Calculated properties

KPb<sub>2</sub>BiCl<sub>8</sub> (space group P2/m, No. 10) was studied in r2SCAN shifted to the HSE06 gap+SOC, where its onset of direct absorption at 1 per μm equals 3.08 eV, its calculated onset above band gap equals 0.37 eV, its onset of direct absorption at 10 per μm equals 3.22 eV, its direct absorption at 589 nm equals 0.00 per μm and its efficiency of an ideal solar cell 0.5 μm thick by direct absorption equals 3.1 %.

Within DD-RSH-CAM, the neutral I vacancy (next to 1 Cs, 3 In and 2 K) in ordered Cs<sub>0.5</sub>K<sub>0.5</sub>InI<sub>2</sub> (space group P2/m, No. 10) (32-atom cell) is found to have a calculated widest gap near the Fermi level of 1.709 eV, a calculated gap between filled and empty levels of 1.677 eV, a net spin moment of the cell of 1 μB and a largest spin moment on one atom of 0.158 μB.

Within HSE06 hybrid DFT, the O vacancy in glassy O<sub>66.67</sub>Te<sub>33.33</sub> (mean over sites) (remark: this method failed its lab check; a learned potential made the glass) is found to have a transition level above valence band (+2/+1) of 2.47 eV, a transition level below conduction band (+2/+1) of 1.45 eV, a transition level above valence band (+1/0) of 1.58 eV, a transition level below conduction band (+1/0) of 2.35 eV, a transition level above valence band (0/-1) of 3.00 eV and a transition level below conduction band (0/-1) of 0.92 eV.

Within r2SCAN meta-GGA, Ba<sub>16</sub>Rh<sub>3</sub>Au<sub>5</sub> (space group Cm, No. 8) is found to have a states at the Fermi level per eV per atom of its element (Ba 5d) of 0.63, a states at the Fermi level per eV per atom of its element (Rh 4d) of 0.086 and a states at the Fermi level per eV per atom of its element (Au 5d) of 0.016.

Within r2SCAN meta-GGA, Cd<sub>5</sub>HgS<sub>3</sub>Te<sub>3</sub> (space group Cm, No. 8) is found to have a volume of 30 Å³/atom.

Within r2SCAN+rVV10, the (100) surface of MoO2(NO3)2 (space group P21/c) (ending in O over ON, from the bulk band edges) is found to have a surface ionization energy of 8.7 eV.

Mg<sub>5</sub>Ni<sub>3</sub>O<sub>8</sub> (space group I4/mmm, No. 139) was studied in r2SCAN meta-GGA, where its shear modulus equals 123.1 GPa and its Young's modulus equals 301 GPa.

Within r2SCAN meta-GGA, Yb<sub>2</sub>Si<sub>5</sub>N<sub>8</sub> (space group Cc, No. 9) is found to have an electron mass (along [10−1]) of 0.62 m_e, an electron mass (along b) of 0.67 m_e and an electron mass (at 24° from [101]) of 0.70 m_e.

Within BEEF-vdW, Ta<sub>4</sub>Au (space group Fmmm, No. 69) is found to have a density of states within about 0.4 eV of the Fermi level of 0.959 states/eV per atom.

Within DFT (PBEsol), CdMgZnSSe<sub>2</sub> (space group Cc, No. 9) is found to have a bulk modulus of 58 GPa.

Within r2SCAN meta-GGA, NdNi2Sn2 (space group P4/nmm) is found to have a states at the Fermi level per eV per atom of its element (Nd 5d) of 0.77, a states at the Fermi level per eV per atom of its element (Ni 3d) of 0.58, a states at the Fermi level per eV per atom of its element (Sn 5s) of 0.033 and a states at the Fermi level per eV per atom of its element (Sn 5p) of 0.34.

The neutral U vacancy in U<sub>2</sub>Co<sub>3</sub>Si (space group P6<sub>3</sub>/mmc, No. 194) (U-rich) was studied in r2SCAN meta-GGA, where its defect formation energy equals 2.5 eV.

Within r2SCAN meta-GGA, Sr3PuN4 (space group Fmm2) is found to have an energy above hull of 3 meV/atom, a cohesive energy of 4.51 eV/atom, a density of 6.68 g/cm³ and a formation energy with spin-orbit coupling of -1.086 eV/atom.

Within r2SCAN meta-GGA, Ba<sub>2</sub>Zn<sub>3</sub>Sb<sub>2</sub>O<sub>2</sub> (space group I4/mmm, No. 139) is found to have a bulk modulus of 60 GPa.

Within r2SCAN+rVV10, Mn2HfSe6 (space group C2/m) is found to have an energy above hull of 26 meV/atom, a cohesive energy of 4.26 eV/atom, a density of 6.24 g/cm³ and a formation energy with spin-orbit coupling of -0.945 eV/atom.

Within r2SCAN+rVV10, the (10-10) surface of La10Sb3Te3 (space group P-62m) is found to have a surface energy of 1.0 J/m2.

Within r2SCAN meta-GGA, the (010) surface of MgBe19S20 (space group Cc) is found to have a surface ionization energy of 4.9 eV.

Within r2SCAN meta-GGA, tetragonal zinc diphosphide is found to have a refractive indices for light polarised (across c) of 3.043 and a refractive indices for light polarised (along c) of 2.927. When it is measured, the refractive index is 3.28 (single crystal, at 632.8 nm, in the basal plane, 293 K) and the refractive index is 3.115 (single crystal, at 632.8 nm, along c, 293 K).

Na3B7O12 (space group P-1) was studied in r2SCAN meta-GGA, where its electronic permittivity equals 2.32, its ionic permittivity equals 2.72, its refractive index equals 1.52, its birefringence equals 0.037, its reflectance below the gap equals 0.043 and its electronic polarisability equals 17.0 Å³ per formula unit.

MgCdTe2 (space group R3m) was studied in r2SCAN+rVV10, where its vibrational free energy (50 K) equals 23 meV/atom, its vibrational free energy (100 K) equals 15 meV/atom, its vibrational free energy (200 K) equals -13 meV/atom, its vibrational free energy (298 K) equals -52 meV/atom, its vibrational free energy (600 K) equals -215 meV/atom and its vibrational free energy (1000 K) equals -491 meV/atom.

Within r2SCAN meta-GGA, Ta<sub>6</sub>Mo<sub>5</sub>Ir (space group Immm, No. 71) is found to have a volume of 17 Å³/atom.

Within HSE06 hybrid DFT, C<sub>10</sub>H<sub>9</sub>Cl<sub>2</sub>NO<sub>3</sub> (space group P-1, No. 2) is found to have a calculated band gap of 4.8 eV.

Electrons in titanium diantimonide (TiSb<sub>2</sub>) (space group I4/mcm, No. 140) was studied in r2SCAN+SOC (remark: The undoped crystal's own electrons and holes change the coefficient by 10 μV/K or more up to 10²¹ per cm³ at 300 K, up to 10²¹ at 600 K and up to 10²¹ at 900 K, and the second set's often at heavier doping and lower temperature too. Those values hang on the overlap, and on giving electrons and holes the same relaxation time. HSE06 gives these bands no gap), where its Seebeck coefficient at 900 K (doping 1e+18 per cm³) equals -14 μV/K, its Seebeck coefficient at 900 K (doping 1e+19 per cm³) equals -15 μV/K, its Seebeck coefficient at 900 K (doping 1e+20 per cm³) equals -20 μV/K and its Seebeck coefficient at 900 K (doping 1e+21 per cm³) equals -56 μV/K.

Within r2SCAN meta-GGA, a C interstitial defect in glassy O<sub>63.64</sub>Zr<sub>18.18</sub>Al<sub>18.18</sub> (mean over sites, Fermi level at the valence band's top, against graphite) (remark: the same calculation in HSE06 failed its lab check; a learned potential made the glass) is found to have a formation energy (charge -2) of 10.11 eV, a formation energy (charge -3) of 13.81 eV and a formation energy (charge -4) of 16.84 eV.